manganese gold selenide MnAuSe2 in P6_3/mmc, #194; r2SCAN; E_f: -0.48 eV atom⁻¹
YRh2Si2 in I4/mmm; AM05 (remark: doubtful: it includes the strain energy of another functional's geometry); E_f: -1.18 eV atom⁻¹
RuPtZnAl intermetallic in F-43m, #216; rev-vdW-DF2 (remark: doubtful: it includes the strain energy of another functional's geometry); E_f: -0.58 eV atom⁻¹
calcium indium tin selenide CaIn4SnSe8 in R3m, #160; r2SCAN+rVV10; E_f: -0.78 eV atom⁻¹
TaPtGa intermetallic in P6_3/mmc, #194; r2SCAN+rVV10; E_f: -0.57 eV atom⁻¹
iron ruthenium boride FeRuB2 in Imm2, #44; LDA; E_f: -0.30 eV atom⁻¹
Sc2AlO in P63/mmc; MACE-MPA-0 (machine-learned potential); E_f: -1.70 eV atom⁻¹
InAlMoO6 in P42nm; r2SCAN; E_f: -2.29 eV atom⁻¹
Rb2Li2ZrSe4 in C222; LDA (remark: doubtful: it includes the strain energy of another functional's geometry); E_f: -1.30 eV atom⁻¹
RuNaO2F2 in P-42_1c, #114; r2SCAN; E_f: -1.87 eV atom⁻¹
In2ZnTe2 in P21/m; SCAN+rVV10 (remark: doubtful: it includes the strain energy of another functional's geometry); E_f: -0.19 eV atom⁻¹
Bi4Te3S3 in Cm; rev-vdW-DF2; E_f: -0.30 eV atom⁻¹
aluminum nitride AlN; r2SCAN; E_f: -1.63 eV atom⁻¹ [measured: formation enthalpy = -318.4 kJ/mol (wurtzite, 300 K)]
strontium rhodium oxide SrRhO in P4_2/mmc, #131; PBEsol; E_f: -1.28 eV atom⁻¹
Al5InNAs5 in P3m1, #156; PBEsol; E_f: -0.26 eV atom⁻¹
PdIn2 in Fm-3m; r2SCAN; E_f: -0.48 eV atom⁻¹
titanium palladium phosphide Ti3Pd4P4 in Pm, #6; r2SCAN; E_f: -0.91 eV atom⁻¹
Mg2FeIr2 intermetallic in C2/m, #12; r2SCAN; E_f: -0.24 eV atom⁻¹
Tm4BS3 in R-3m, #166; PBEsol; E_f: -1.61 eV atom⁻¹
C14 Al2Zr in P6_3/mmc, #194; HSE06+D3; E_f: -0.65 eV atom⁻¹ [measured: formation enthalpy = -169 kJ/mol (at 298 K, by solution calorimetry)]
La2CF2 in P-3m1, #164; r2SCAN; E_f: -2.54 eV atom⁻¹
Nb2VCN2 in I4/mmm, #139; r2SCAN; E_f: -1.00 eV atom⁻¹
hafnium tin oxide Hf3SnO8 in P-1, #2; r2SCAN+rVV10; E_f: -3.35 eV atom⁻¹
Sr4SbSe2Cl in I4/mmm, #139; r2SCAN+rVV10; E_f: -2.11 eV atom⁻¹